Calculated properties

Within PBEsol, harmonic, vacancy-ordered double perovskite PdCs2I6 is found to have a vibrational entropy at 298 K (PBEsol) of 502.2 J/(mol K), a min ω_ph(q) over cell-doubling q (PBEsol, < 0 if imaginary) of 19 cm-1, a highest zone-centre vibrational frequency in PBEsol neglecting LO–TO splitting of 201 cm-1, a centroid of the PBEsol phonon density of states of 74 cm-1, a PBEsol zero-point energy of 13.7 meV atom⁻¹ and an upper bound over lower bound of the lowest phononic bandgap from DFT-PBEsol (taken as 1 without a gap) of 1.18.
FeLa2NaO6 (space group #148) was studied in PBEsol, harmonic, where its vibrational entropy at 298 K (PBEsol) equals 230 J/(mol K), its min ω_ph(q) over cell-doubling q (PBEsol, < 0 if imaginary) equals 56 cm-1, its highest zone-centre vibrational frequency in PBEsol neglecting LO–TO splitting equals 681 cm-1, its centroid of the PBEsol phonon density of states equals 315 cm-1, its PBEsol zero-point energy equals 58.6 meV atom⁻¹ and its upper bound over lower bound of the lowest phononic bandgap from DFT-PBEsol (taken as 1 without a gap) equals 1.16.
Within PBEsol, harmonic, CdTm2Ge2 (space group #127) is found to have a vibrational entropy at 298 K (PBEsol) of 200.5 J/(mol K), a min ω_ph(q) over cell-doubling q (PBEsol, < 0 if imaginary) of 45 cm-1, a highest zone-centre vibrational frequency in PBEsol neglecting LO–TO splitting of 250 cm-1, a centroid of the PBEsol phonon density of states of 126 cm-1, a PBEsol zero-point energy of 23.4 meV atom⁻¹ and an upper bound over lower bound of the lowest phononic bandgap from DFT-PBEsol (taken as 1 without a gap) of 1.21.
Within PBEsol, harmonic, Fe2SmBaO5 (space group #123) is found to have a vibrational entropy at 298 K (PBEsol) of 225.0 J/(mol K), a min ω_ph(q) over cell-doubling q (PBEsol, < 0 if imaginary) of 53 cm-1, a highest zone-centre vibrational frequency in PBEsol neglecting LO–TO splitting of 495 cm-1, a centroid of the PBEsol phonon density of states of 265 cm-1, a PBEsol zero-point energy of 49.3 meV atom⁻¹ and an upper bound over lower bound of the lowest phononic bandgap from DFT-PBEsol (taken as 1 without a gap) of 1.
half-Heusler SnAuMg (space group #216) was studied in PBEsol, harmonic, where its vibrational entropy at 298 K (PBEsol) equals 117.9 J/(mol K), its min ω_ph(q) over cell-doubling q (PBEsol, < 0 if imaginary) equals 48 cm-1, its highest zone-centre vibrational frequency in PBEsol neglecting LO–TO splitting equals 210 cm-1, its centroid of the PBEsol phonon density of states equals 136 cm-1, its PBEsol zero-point energy equals 25.3 meV atom⁻¹ and its upper bound over lower bound of the lowest phononic bandgap from DFT-PBEsol (taken as 1 without a gap) equals 1.07.
AlB2-type HoB2 was studied in PBEsol, harmonic, where its vibrational entropy at 298 K (PBEsol) equals 52.5 J/(mol K), its min ω_ph(q) over cell-doubling q (PBEsol, < 0 if imaginary) equals 115 cm-1, its highest zone-centre vibrational frequency in PBEsol neglecting LO–TO splitting equals 648 cm-1, its centroid of the PBEsol phonon density of states equals 398 cm-1, its PBEsol zero-point energy equals 74.1 meV atom⁻¹ and its upper bound over lower bound of the lowest phononic bandgap from DFT-PBEsol (taken as 1 without a gap) equals 1.84.
CuTb2KS4 (space group #63) was studied in PBEsol, harmonic, where its vibrational entropy at 298 K (PBEsol) equals 267.2 J/(mol K), its min ω_ph(q) over cell-doubling q (PBEsol, < 0 if imaginary) equals 25 cm-1, its highest zone-centre vibrational frequency in PBEsol neglecting LO–TO splitting equals 332 cm-1, its centroid of the PBEsol phonon density of states equals 175 cm-1, its PBEsol zero-point energy equals 32.6 meV atom⁻¹ and its upper bound over lower bound of the lowest phononic bandgap from DFT-PBEsol (taken as 1 without a gap) equals 1.17.
WCuSr2O6 (space group #87) was studied in PBEsol, harmonic, where its vibrational entropy at 298 K (PBEsol) equals 240 J/(mol K), its min ω_ph(q) over cell-doubling q (PBEsol, < 0 if imaginary) equals 62 cm-1, its highest zone-centre vibrational frequency in PBEsol neglecting LO–TO splitting equals 816 cm-1, its centroid of the PBEsol phonon density of states equals 302 cm-1, its PBEsol zero-point energy equals 56.2 meV atom⁻¹ and its upper bound over lower bound of the lowest phononic bandgap from DFT-PBEsol (taken as 1 without a gap) equals 1.19. As measured, it has a highest zone-centre phonon of 857 cm⁻¹ (polycrystal, 295 K, Raman).
Within PBEsol, harmonic, BeRh2H2 (space group #139) is found to have a vibrational entropy at 298 K (PBEsol) of 84.0 J/(mol K), a min ω_ph(q) over cell-doubling q (PBEsol, < 0 if imaginary) of 63 cm-1, a highest zone-centre vibrational frequency in PBEsol neglecting LO–TO splitting of 1058 cm-1, a centroid of the PBEsol phonon density of states of 532 cm-1, a PBEsol zero-point energy of 98.9 meV atom⁻¹ and an upper bound over lower bound of the lowest phononic bandgap from DFT-PBEsol (taken as 1 without a gap) of 1.62.
Within PBEsol, harmonic, CrPrSrO4 (space group #107) is found to have a vibrational entropy at 298 K (PBEsol) of 154.7 J/(mol K), a min ω_ph(q) over cell-doubling q (PBEsol, < 0 if imaginary) of 54 cm-1, a highest zone-centre vibrational frequency in PBEsol neglecting LO–TO splitting of 651 cm-1, a centroid of the PBEsol phonon density of states of 310 cm-1, a PBEsol zero-point energy of 57.6 meV atom⁻¹ and an upper bound over lower bound of the lowest phononic bandgap from DFT-PBEsol (taken as 1 without a gap) of 1.09.
NdAuSb2 (space group P4/nmm) was studied in PBEsol, harmonic, where its vibrational entropy at 298 K (PBEsol) equals 186.4 J/(mol K), its min ω_ph(q) over cell-doubling q (PBEsol, < 0 if imaginary) equals 26 cm-1, its highest zone-centre vibrational frequency in PBEsol neglecting LO–TO splitting equals 158 cm-1, its centroid of the PBEsol phonon density of states equals 96 cm-1, its PBEsol zero-point energy equals 17.9 meV atom⁻¹ and its upper bound over lower bound of the lowest phononic bandgap from DFT-PBEsol (taken as 1 without a gap) equals 1.
Pb2CaRaF8 (space group #119) was studied in PBEsol, harmonic, where its vibrational entropy at 298 K (PBEsol) equals 410 J/(mol K) and its PBEsol harmonic phonon heat capacity C_V at 298 K equals 280 J/(mol K).
Within PBEsol, harmonic, Li3UO4 (space group I4/mmm) is found to have a vibrational entropy at 298 K (PBEsol) of 168.0 J/(mol K), a min ω_ph(q) over cell-doubling q (PBEsol, < 0 if imaginary) of 66 cm-1, a highest zone-centre vibrational frequency in PBEsol neglecting LO–TO splitting of 598 cm-1, a centroid of the PBEsol phonon density of states of 312 cm-1, a PBEsol zero-point energy of 58.0 meV atom⁻¹ and an upper bound over lower bound of the lowest phononic bandgap from DFT-PBEsol (taken as 1 without a gap) of 1.
Au2Tm (space group #139) was studied in PBEsol, harmonic, where its vibrational entropy at 298 K (PBEsol) equals 141.3 J/(mol K), its min ω_ph(q) over cell-doubling q (PBEsol, < 0 if imaginary) equals 36 cm-1, its highest zone-centre vibrational frequency in PBEsol neglecting LO–TO splitting equals 134 cm-1, its centroid of the PBEsol phonon density of states equals 92 cm-1, its PBEsol zero-point energy equals 17.1 meV atom⁻¹ and its upper bound over lower bound of the lowest phononic bandgap from DFT-PBEsol (taken as 1 without a gap) equals 1.
Within PBEsol, harmonic, SnPtSm (space group #62) is found to have a vibrational entropy at 298 K (PBEsol) of 130.8 J/(mol K), a min ω_ph(q) over cell-doubling q (PBEsol, < 0 if imaginary) of 38 cm-1, a highest zone-centre vibrational frequency in PBEsol neglecting LO–TO splitting of 190 cm-1, a centroid of the PBEsol phonon density of states of 109 cm-1, a PBEsol zero-point energy of 20.3 meV atom⁻¹ and an upper bound over lower bound of the lowest phononic bandgap from DFT-PBEsol (taken as 1 without a gap) of 1.11.
TaEuN2 (space group #166) was studied in PBEsol, harmonic, where its vibrational entropy at 298 K (PBEsol) equals 93.6 J/(mol K), its min ω_ph(q) over cell-doubling q (PBEsol, < 0 if imaginary) equals 73 cm-1, its highest zone-centre vibrational frequency in PBEsol neglecting LO–TO splitting equals 558 cm-1, its centroid of the PBEsol phonon density of states equals 306 cm-1, its PBEsol zero-point energy equals 56.9 meV atom⁻¹ and its upper bound over lower bound of the lowest phononic bandgap from DFT-PBEsol (taken as 1 without a gap) equals 2.04.